Computed values

Within DFT (r2SCAN), Mg2SiO4 in Pmma is found to have a theoretical density of 3.51 g/cc, a formation energy with respect to competing phases of 45 meV/atom and an energy of cohesion of 5.81 eV/atom. In experiments on Mg2SiO4 (olivine, Pnma), the density is 3.21 g/cm³.

AlPO₄ (aluminum phosphate) in P2₁ was studied in DFT (r2SCAN), where its cell volume per atom equals 15.3 Å³/atom. In the lab, AlPO4 (P3121) shows a volume of 12.86 Å³/atom (diffraction).

FeNi₄Zn₃ in P4/mmm was studied in DFT (r2SCAN) (remark: metallic, and in good metals electrons carry most of the heat), where its bulk-to-shear modulus ratio equals 2.70, its speed of longitudinal sound waves equals 5.31 km s⁻¹, its shear sound velocity equals 2.64 km s⁻¹, its mean sound velocity vm equals 2.96 km s⁻¹, its Debye temperature θD equals 391 K and its minimum lattice contribution to the thermal conductivity equals 1.2 W/(m·K).

Within DFT (PBEsol), Zn7S3Te4 in Imm2 (+3% shear strain between [001] and [100]) is found to have a lowest zone-centre optic mode frequency (negative when imaginary) of 36.52 cm^-1.